M'-type yttrium tantalate, Na incorporated on the Ta sublattice, with 25% sodium by HSE06 hybrid DFT → computed widest gap near the Fermi level 2.897 eV, computed gap between filled and empty levels 2.312 eV, net spin moment of the cell 4 μB, largest spin moment on one atom 0.826 μB [experiment: YTaO4 (P2/c): optical gap 5.1 eV (at an unstated temperature, from absorption and luminescence, on a powder)]